Calculated properties

compound; space group; case; experiment; theory; remark; result
melt-quenched amorphous GeAsTeSe (atomic ratio Ge:As:Te:Se = 31:12:47:10); -; -; -; r2SCAN+rVV10; "a learned potential made the glass; this method failed its lab check; its conductivities tend to be low"; Allen-Feldman thermal conductivity (600 K) 0.139 W/(m K)
MgFeScO4; Imma; -; -; HSE06; -; "sizes of the largest moments within atomic spheres (Fe) 3.89 μB; sizes of the largest moments within atomic spheres (O) 0.15 μB"
tetragonal V3CoNi4; I4/mmm; -; -; r2SCAN; -; "mean Bader basin volume (V) 9.8 Å³; mean Bader basin volume (Co) 11.4 Å³; mean Bader basin volume (Ni) 12.3 Å³"
tetragonal CsKNa2Se2; P4mm; on the lattice of CsKNa2S2; -; PBEsol+D3(BJ); -; computed band gap 2.14 eV
LuNb6Cl18; R-3; neutral Lu vacancy, Lu-rich; -; r2SCAN+rVV10; -; formation energy 8.07 eV
melt-quenched amorphous Zr28.8Ba6.8O64.4; -; -; -; r2SCAN+rVV10; a learned potential made the glass; "Cahill-Pohl minimum thermal conductivity at 300 K 0.92 W/(m K); Cahill-Pohl minimum thermal conductivity at high temperature 1.0 W/(m K); longitudinal speed of sound 5.36 km/s; transverse speed of sound 2.76 km/s"
melt-quenched amorphous Al2HfO5; -; tungsten-on-hafnium substitution (W_Hf), mean over sites; -; HSE06; "this method failed its lab check; a learned potential made the glass"; "effective correlation energy U (charge +1) 0.95 eV; effective correlation energy U (charge 0) 1.11 eV"
NaBeSb; P63/mmc; holes; -; r2SCAN + SOC; The undoped crystal's own electrons and holes change the coefficient by 10 μV/K or more up to 10¹⁸ per cm³ at 900 K, and the second set's often at heavier doping and lower temperature too. Those values hang on the gap, and on giving electrons and holes the same relaxation time. r2SCAN usually makes a gap too narrow. HSE06 gives these bands a gap of 1.27 eV; "highest power factor over relaxation time (300 K) 5.7 ×10¹⁰ W/(m K² s); highest power factor over relaxation time (600 K) 16 ×10¹⁰ W/(m K² s); highest power factor over relaxation time (900 K) 39 ×10¹⁰ W/(m K² s)"
Nb5WMo6; Immm; -; -; r2SCAN; -; "nearest neighbours (Nb–Mo) 2.76 Å; nearest neighbours (W–Mo) 2.76 Å"
MgZrZnGa; Pmmm; -; -; r2SCAN; -; "shear modulus 63.3 GPa; Young's modulus 154 GPa; Poisson ratio 0.22; density 5.87 g/cm³; hydrostatic bulk modulus 91.0 GPa; universal anisotropy index 0.43"
rhombohedral Sb2Se3; -; -; Sb2Se3 (Pnma): refractive index = 4.939 (at 800 nm, crystalline state, ellipsometry), refractive index = 5.132 (at 633 nm, crystalline state, ellipsometry); r2SCAN+rVV10 shifted to the HSE06 gap; -; "refractive index at 589 nm (across c) 5.74; refractive index at 589 nm (along c) 5.36"
6H-ZnS; P63mc; -3% uniaxial strain along [11-20]; unstrained ZnS (8-layer polytype, P63mc): volume = 19.71 Å³/atom (diffraction); HSE06; doubtful: the cell may not be fully relaxed; volume 19.7 Å³ per atom
Y2GaSb4; P-4m2; -; -; HSE06; -; volume 27.0 Å³ per atom
SrCdBiH; P4/nmm; -; -; r2SCAN; -; "bulk over shear modulus 1.79; longitudinal sound speed 3.01 km/s; transverse sound speed 1.70 km/s; mean sound speed 1.89 km/s; Debye temperature 195 K; minimum lattice thermal conductivity 0.43 W/(m K)"
rhombohedral ZnB2O4; R-3; -; -; r2SCAN+rVV10; -; magnetic moment 0.00 μB per atom
orthorhombic BaH2TeO2F4; Pmn21; p-type transport; -; HSE06 + SOC; The holes are so heavy that they may hop rather than move in bands, which the calculation assumes; "highest power factor over relaxation time (600 K) 8.2 ×10¹⁰ W/(m K² s); highest power factor over relaxation time (900 K) 7.6 ×10¹⁰ W/(m K² s)"